When RbS$_{2}$Y (space group R$\bar{3}$m) is calculated with r²SCAN+rVV10, the volume is 27 Å³ per atom. In experiments on it, the volume is 26.95 Å³/atom (302 K, diffraction). When MoP (space group P-6m2) is calculated with PET-OMAD-S (machine-learned potential), the volume is 14 Å³ per atom. When it is measured, the volume is 14.35 Å³/atom (diffraction). We ran r²SCAN on BiCuF6 (space group P-31c) and found that its volume is 14 Å³ per atom. We ran r²SCAN+U on Lu3Ni2TaO9 (space group P21/c) and found that its volume is 11 Å³ per atom. We ran r²SCAN+rVV10 on UO2(O2)·2H2O (space group Pnma) and found that its volume is 11 Å³ per atom. We ran GGA-PBEsol on CaCuN (space group P6$_{3}$/mmc) and found that its volume is 13 Å³ per atom. When SiTeZr (space group P4/nmm) is calculated with PET-OMAD-S (machine-learned potential), the volume is 21 Å³ per atom. When SiTeZr (P4/nmm) is measured, the volume is 21.58 Å³/atom (diffraction). We ran DFT-LDA on Heusler AlRu$_{2}$Ti and found that its volume is 13 Å³ per atom. When half-Heusler LiPZn (at 8 GPa) is calculated with r²SCAN, the volume is 14 Å³ per atom. When LiPZn (F-43m) at ambient pressure is measured, the volume is 16.08 Å³/atom (diffraction). When LiGa3 (space group Pm-3m) is calculated with rSCAN, the volume is 16 Å³ per atom. We ran r²SCAN on B$_{2}$HgLi$_{2}$ (space group R$\bar{3}$m) and found that its volume is 13 Å³ per atom. We ran r²SCAN on Li2CoGe (space group F-43m) and found that its volume is 13 Å³ per atom.